Calculated properties

When tetragonal TiNbMo in I4mm, tetragonal is calculated with DFT-r2SCAN, the interband ε2 (0.5 eV) is 144, the interband ε2 (0.75 eV) is 54, the interband ε2 (1 eV) is 29, the interband ε2 (1.25 eV) is 26, the interband ε2 (1.5 eV) is 35 and the interband ε2 (2 eV) is 28.

When BaSnGe3O9 in P-6c2 is calculated with DFT-r2SCAN, the electrons per atom (filled shells, Ge 4s) is 0.5, the band centre from the valence band top (filled shells, Ge 4s) is -7.11 eV, the electrons per atom (filled shells, Ge 4p) is 1.0, the band centre from the valence band top (filled shells, Ge 4p) is -3.80 eV, the electrons per atom (filled shells, O 2p) is 5.1 and the band centre from the valence band top (filled shells, O 2p) is -2.03 eV.

When K2NaSnAs2 in Ibam is calculated with r²SCAN+rVV10, the band centre from the Fermi level (filled shells, As 4s) is -10.66 eV, the electrons per atom (filled shells, As 4p) is 4.2 and the band centre from the Fermi level (filled shells, As 4p) is -2.50 eV.

We ran r²SCAN, from the optical spectrum on V5C2 in C2/m and found that its plasma energy of the free electrons is 2.13 eV.

When α-Nb₂C in Pnma, orthorhombic is calculated with DFT-r2SCAN, the resistivity times mean free path along worst axis is 44.8 ×10⁻¹⁶ Ω m².

When rhombohedral LiTlAg₂Br₆ in R3, rhombohedral is calculated with r²SCAN+rVV10, the electron mass (in the ab plane) is 0.42 m_e and the electron mass (along c) is 0.46 m_e.

We ran DFT-PBEsol on Ag3AuSe2 in R32 (-2% uniaxial strain along [11-20]) and found that its lowest optical phonon at the zone centre (negative if imaginary) is 55.34 cm⁻¹.

We ran DFT-HSE06 on monoclinic Ag₃Cd₂BiO₆ in C2/m, monoclinic (-1% equibiaxial strain in (010)) and found that its energy relative to the unstrained cell is 2.156 meV/atom and its mean in-plane stress, positive in tension is -2.204 GPa.

We ran AM05 on cubic Ti₃Sn in Pm3̄m, cubic (+3.38% shear, axes [110] and [001]) and found that its density of states within about 0.2 eV of the Fermi level is 1.504 states/eV per atom, its energy relative to the unstrained cell is 5.845 meV/atom and its shear stress is 3.179 GPa.

When tetragonal MnGaGe in P4/nmm, tetragonal (+2.25% shear, axes [110] and [001]) is calculated with DFT-PBEsol, the density of states within about 0.2 eV of the Fermi level is 0.646 states/eV per atom, the spin polarisation near the Fermi level is -54.19 %, the largest spin moment on one atom is 1.772 μB, the energy relative to the unstrained cell is 1.867 meV/atom and the shear stress is 1.839 GPa. Experimentally, unstrained MnGaGe (Cu2Sb type, P4/nmm) has an ordered moment of 1.66 μB (for Mn, M(I) site).

When LiBaHoTe3 in Cmcm is calculated with r²SCAN+rVV10, the electron mass (along a) is 0.26 m_e, the electron mass (along b) is 0.55 m_e and the electron mass (along c) is 0.74 m_e.

When LuIn3 in Pm-3m is calculated with DFT-r2SCAN, the absorption of a small sphere in water (400 to 700 nm) is 12 μm²/μm³ and the absorption of a small sphere in water (700 to 1350 nm) is 3.3 μm²/μm³.

We ran r²SCAN+rVV10 on the (110) facet of orthorhombic SrHgSiSe₄ in Ama2, orthorhombic and found that its surface energy is 0.40 J/m2.

We ran r²SCAN with spin–orbit coupling on hexagonal HfB₂ (remark: The undoped crystal's own electrons and holes change the coefficient by 10 μV/K or more up to 10²¹ per cm³ at 300 K, up to 10²¹ at 600 K and up to 10²¹ at 900 K, and the second set's often at heavier doping and lower temperature too. Those values, of which some even have their sign reversed, hang on the overlap, and on giving electrons and holes the same relaxation time. r2SCAN can close a real gap. HSE06 gives these bands no gap) and found that its undoped Seebeck coefficient (a, 300 K) is -11 μV/K, its undoped Seebeck coefficient (a, 600 K) is -21 μV/K, its undoped Seebeck coefficient (a, 900 K) is -31 μV/K, its undoped Seebeck coefficient (c, 300 K) is -11 μV/K, its undoped Seebeck coefficient (c, 600 K) is -23 μV/K and its undoped Seebeck coefficient (c, 900 K) is -34 μV/K.

When cubic Ti₃CrN₄ in Pm3̄m, cubic is calculated with DFT-r2SCAN, the density is 5.590 g/cm³, the mean distance to the nearest neighbour is 2.106 Å, the lattice constant a is 4.212 Å, the mean distance from Ti to its 6 nearest neighbours is 2.106 Å and the mean distance from Cr to its 6 nearest neighbours is 2.106 Å.

We ran DFT-PBEsol on monoclinic WAlO₄ in C2/m, monoclinic (+1% equibiaxial strain in (010)) and found that its volume is 10.0 Å³/atom. In experiments on unstrained WAlO4 (C2/m), the volume is 9.78 Å³/atom (diffraction).